Computed values

magnetite (Fe3O4) (Fd-3m) by DFT-r2SCAN => energy above hull 0.0 meV/atom, cohesive energy 5.26 eV/atom, states at Fermi level 0.45 per eV per atom, unenhanced Sommerfeld coefficient 7.42 mJ/(mol K²), density 5.28 g/cm³ [measured: cohesive energy = 4.97 eV per atom, density = 5.2 g/cm³ (293 K)]
gamma-Zn3(PO4)2 (P21/c) by DFT-r2SCAN => isochoric heat capacity (50 K) 43 J/(mol K), isochoric heat capacity (100 K) 101 J/(mol K), isochoric heat capacity (200 K) 176 J/(mol K), isochoric heat capacity (298 K) 221 J/(mol K), isochoric heat capacity (600 K) 285 J/(mol K), isochoric heat capacity (1000 K) 308 J/(mol K) [measured: Zn3(PO4)2 (phase not stated): heat capacity = 234.1 J/(mol K) (298 K)]
C14 ZrV2 by DFT-r2SCAN => energy above hull 48 meV/atom, cohesive energy 4.96 eV/atom, states at Fermi level 1.14 per eV per atom, unenhanced Sommerfeld coefficient 8.04 mJ/(mol K²), density 6.28 g/cm³ [measured: ZrV2 (Fd-3m): density = 6.4 g/cm³; ZrV2 (cubic C15 Laves, Fd-3m): Sommerfeld coefficient = 69 mJ/(mol K²) (retained cubic phase, separated from mixed-phase samples, heat pulse calorimetry)]
Al4 Sc5 Zn1 (P4/mmm) by DFT-r2SCAN => energy above hull 3 meV/atom, cohesive energy 4.06 eV/atom, states at Fermi level 0.44 per eV per atom, unenhanced Sommerfeld coefficient 10.5 mJ/(mol K²), density 3.47 g/cm³
La1 Sn1 Yb1 (I4/mmm) by DFT-r2SCAN => energy above hull 0.0 meV/atom, cohesive energy 3.87 eV/atom, states at Fermi level 0.38 per eV per atom, unenhanced Sommerfeld coefficient 2.70 mJ/(mol K²), density 7.38 g/cm³, formation energy with spin-orbit coupling -0.801 eV/atom
Ho1 K1 O12 P4 (C2/c) by DFT-r2SCAN => isochoric heat capacity (50 K) 54 J/(mol K), isochoric heat capacity (100 K) 126 J/(mol K), isochoric heat capacity (200 K) 225 J/(mol K), isochoric heat capacity (298 K) 288 J/(mol K), isochoric heat capacity (600 K) 382 J/(mol K), isochoric heat capacity (1000 K) 421 J/(mol K)
Ni1 Pd2 Pt9 (P4/mmm) by DFT-r2SCAN => energy above hull 1 meV/atom, cohesive energy 5.39 eV/atom, states at Fermi level 1.37 per eV per atom, unenhanced Sommerfeld coefficient 38.8 mJ/(mol K²), density 18.84 g/cm³, formation energy with spin-orbit coupling -0.052 eV/atom
P1 Pd1 Sr1 (I41md) by PBEsol+DMFT => electronic heat capacity coefficient γ 2.931 mJ/(mol K²)
Ga2 In5 Zr4 (P2/m) by DFT-r2SCAN => energy above hull 61 meV/atom, cohesive energy 4.11 eV/atom, states at Fermi level 0.48 per eV per atom, unenhanced Sommerfeld coefficient 12.4 mJ/(mol K²), density 7.73 g/cm³
TaFe2B4 (Immm) by PBEsol+DMFT => electronic heat capacity coefficient γ 29.547 mJ/(mol K²)
Ba1 O3 Sr2 (Immm) by DFT-r2SCAN => isochoric heat capacity (50 K) 36.6 J/(mol K), isochoric heat capacity (100 K) 84.0 J/(mol K), isochoric heat capacity (200 K) 124.2 J/(mol K), isochoric heat capacity (298 K) 136.8 J/(mol K), isochoric heat capacity (600 K) 146.4 J/(mol K), isochoric heat capacity (1000 K) 148.2 J/(mol K)
BaMg2Pd3 (P6/mmm) by DFT-r2SCAN => energy above hull 86 meV/atom, cohesive energy 3.55 eV/atom, states at Fermi level 0.33 per eV per atom, unenhanced Sommerfeld coefficient 4.62 mJ/(mol K²), density 6.74 g/cm³
rock-salt NbC (Fm-3m), +1% biaxial strain in the (110) plane by PBEsol+DMFT => electronic heat capacity coefficient γ 1.872 mJ/(mol K²) [measured: NbC (Fm-3m): Sommerfeld coefficient = 3 mJ/(mol K²) (from the normal state's heat capacity, on a pressed powder)]
TiPtCu2 (P21/m) by DFT-r2SCAN => energy above hull 40 meV/atom, cohesive energy 5.01 eV/atom, states at Fermi level 0.65 per eV per atom, unenhanced Sommerfeld coefficient 6.16 mJ/(mol K²), density 11.3 g/cm³, formation energy with spin-orbit coupling -0.466 eV/atom
Ir5 La2 P3 (Ibam) by DFT-r2SCAN => energy above hull 20 meV/atom, cohesive energy 6.37 eV/atom, states at Fermi level 0.58 per eV per atom, unenhanced Sommerfeld coefficient 13.6 mJ/(mol K²), density 12.69 g/cm³, formation energy with spin-orbit coupling -0.992 eV/atom
Cu1 La1 O3 (R-3c), +1.2% uniaxial strain along [11-20] by PBEsol+DMFT => electronic heat capacity coefficient γ 3.585 mJ/(mol K²)
Rh (metallic rhodium) (P63/mmc), -1% biaxial strain in the (0001) plane by PBEsol+DMFT => electronic heat capacity coefficient γ 3.752 mJ/(mol K²) [measured: unstrained Rh (fcc, Fm-3m): Sommerfeld coefficient = 4.9 mJ/(mol K²)]
(100) Ge1 Nb1 Ni1 surface (Pnma), 9.4 Å film by PBEsol+DMFT => electronic heat capacity coefficient γ 9.918 mJ/(mol K²)
O12 Sb1 W2 Y3 (P2) by r2SCAN, harmonic => ratio of the lowest phonon gap's upper edge to its lower (1 if there is no gap) by r2SCAN 1.04, zero-point energy by r2SCAN 65.2 meV per atom, vibrational entropy at 298 K by r2SCAN 365 J/(mol K)
La2Co2NiPt (Imm2) by PBEsol+DMFT => electronic heat capacity coefficient γ 30.222 mJ/(mol K²)
alpha-copper iodate (Cu(IO3)2) by r2SCAN+U, quasi-harmonic to first order, at constant pressure, with the electrons' part, if any => heat capacity at constant pressure at 300 K by r2SCAN+U 178.2 J/(mol K)
Ir1 Pd1 Pt1 Ru1 (P4mm) by DFT-r2SCAN => energy above hull 17 meV/atom, cohesive energy 5.83 eV/atom, states at Fermi level 0.88 per eV per atom, unenhanced Sommerfeld coefficient 8.28 mJ/(mol K²), density 17.08 g/cm³, formation energy with spin-orbit coupling -0.031 eV/atom
F6 Mn2 Sr1 (P-31m) by r2SCAN+U => vibrational entropy (50 K) 25.2 J/(mol K), vibrational entropy (100 K) 78.3 J/(mol K), vibrational entropy (200 K) 178.2 J/(mol K), vibrational entropy (298 K) 253.8 J/(mol K), vibrational entropy (600 K) 400.5 J/(mol K), vibrational entropy (1000 K) 513.0 J/(mol K)
Al5 Co2 Pt1 (I4/mmm) by PBEsol+DMFT => electronic heat capacity coefficient γ 12.040 mJ/(mol K²)